What is the first electron affinity of P? It is 0.75 eV.

In the gas phase, Y has a first electron affinity of 0.31 eV as a free atom.

The element Th has a first electron affinity of 0.61 eV.

Tables give the first electron affinity of Ru as 1.05 eV.